According to PBE0, strontium incorporated on the zirconium sublattice complexed with gallium incorporated on the zirconium sublattice in monoclinic ZrO$_{2}$ (remark: the host may rearrange around Ga_Zr–Sr_Zr(-1)) has a (−3/−1) charge transition level above the VBM of 2.32 eV.
According to GGA-PBEsol, Li7 O6 Ta1 [R3, rhombohedral] (biaxially strained by +1.2% in the (0001) plane) has a static dielectric constant κ of 13.
At the r²SCAN level, K2FeGe3Se8 [P21] shows a theoretical smallest direct band-gap energy E$_{g}$,dir of 0.92 eV. As measured, it has a band gap of 1.95 eV (monoclinic).
According to HSE06+D3, C6H3F3 [C2/c] (at 3 GPa) has a lattice constant a of 7.626 Å, a unit-cell edge length b of 10.55 Å, a unit-cell edge length c of 6.466 Å, a D$_{calc}$ of 1.959 g/cc, a mean nearest-neighbour distance of 1.208 Å and a shortest H–X distance (X in the first shell) of 1.075 Å. When C6H3F3 (C2/c) is measured, a = 7.424, b = 11.59, c = 7.047 Å (single crystal, 233 K, single-crystal X-ray diffraction, on the paper's own axes).
According to GGA-PBEsol, Co4 Fe3 Ge1 [P4/mmm, tetragonal] (at a pressure of 8 GPa) has a lowest optical-branch frequency at the BZ center (negative for an imaginary mode) of 132.4 cm^-1.
According to r²SCAN, Ag1 Au2 Zn1 [Imm2, orthorhombic] has an unscreened plasma energy of the conduction electrons of 8.38 eV, a minimum unscreened ħω_p over polarizations of 7.84 eV, a Q$_{LSP}$ (−ε′/ε″) at 633 nm of 3.4, a percentage of solar radiation absorbed by an opaque slab of 18 %, a fraction of daylight transmitted by a 10-nm-thick film of 49 % and a spectral extent of optical hyperbolicity of 0.00 eV.
At the r²SCAN level, Ba6 O8 Zr1 [Fm$\bar{3}$m, cubic] shows a bulk modulus K of 80 GPa.
According to r2SCAN+D4, BiCdO2Cl [P21/m] has a magnetization M of 0.0 Bohr magnetons per atom.
According to r²SCAN, O4 Pr1 Sb1 [P2$_{1}$/c, monoclinic] (at T = 300 K) has a median velocity of phonons carrying heat along the worst-conducting direction of 2.3 km/s and a median relaxation time of heat-carrying phonons along the lowest-κ direction of 7.7 ps.
At the r²SCAN level, HfPt8Cu2 [C2/m] shows a plasma frequency of 2.89 eV, an rms band velocity at the Fermi level of 2.46 ×10⁵ m/s, an electrical resistivity times electron MFP of 18.0 ×10⁻¹⁶ Ω m², a lowest Drude plasma frequency of 2.69 eV, a maximum Drude plasma frequency of 3.05 eV and a ρλ along the most favorable axis of 14.3 ×10⁻¹⁶ Ω m².
According to r²SCAN, Fe1 Hf2 Mn3 [R$\bar{3}$m, rhombohedral] has a bulk modulus K of 106 GPa.
According to r²SCAN, Pt1 Rh6 V1 [P4/mmm, tetragonal] has a bulk modulus K of 278 GPa.